First-principles data

B2NP (space group P3m1); PET-OMAD-S (machine-learned potential) (remark: without LO-TO splitting); maximum zone-center phonon frequency (no LO-TO splitting): 971 cm^-1
Ta2WN3 (space group P-6); MACE-MPA-0 (machine-learned potential) (remark: without LO-TO splitting); maximum zone-center phonon frequency (no LO-TO splitting): 455 cm^-1
Mg3NF3 (space group Pm-3m), +2.4% biaxial strain in (111), no Poisson relaxation; PET-OMAD-S (machine-learned potential) (remark: without LO-TO splitting); maximum zone-center phonon frequency (no LO-TO splitting): 559 cm^-1
PtCu2Al (space group Fm-3m); PBEsol (remark: without LO-TO splitting); maximum zone-center phonon frequency (no LO-TO splitting): 259 cm^-1
B3 BeS; PBEsol (remark: without LO-TO splitting); maximum zone-center phonon frequency (no LO-TO splitting): 578 cm^-1
diamond cubic Si (space group Fd-3m), at 6 GPa; PBEsol (remark: without LO-TO splitting); maximum zone-center phonon frequency (no LO-TO splitting): 538 cm^-1 [measured: Si (diamond, Fd-3m) at ambient pressure: highest zone-centre phonon = 519.5 cm⁻¹ (Raman)]
LaYNb2O8 (space group C2); SevenNet-l3i5 (machine-learned potential) (remark: without LO-TO splitting); maximum zone-center phonon frequency (no LO-TO splitting): 773 cm^-1
KLiSe (space group P4/nmm), under biaxial strain of +1.5% in the (110) plane; PBEsol (remark: without LO-TO splitting); maximum zone-center phonon frequency (no LO-TO splitting): 369 cm^-1
zinc-blende InP (space group F-43m), 6 GPa; LDA (remark: without LO-TO splitting); maximum zone-center phonon frequency (no LO-TO splitting): 331 cm^-1 [measured: InP (zincblende, F-43m) at ambient pressure: highest zone-centre phonon = 308.2 cm⁻¹ (4.2 K, quoted from earlier work)]
Zn(OH)Br (space group Pna2_1); r²SCAN+rVV10 (remark: without LO-TO splitting); maximum zone-center phonon frequency (no LO-TO splitting): 3749 cm^-1
BiTeI (space group Pnma); r²SCAN+rVV10 (remark: without LO-TO splitting); maximum zone-center phonon frequency (no LO-TO splitting): 153 cm^-1 [measured: BiTeI (trigonal layered ambient-pressure phase, P3m1): highest zone-centre phonon = 150 cm⁻¹ (single crystal, polarised Raman spectroscopy)]
SrCd2As2 (space group P-3m1); PET-OMAD-S (machine-learned potential) (remark: without LO-TO splitting); maximum zone-center phonon frequency (no LO-TO splitting): 167 cm^-1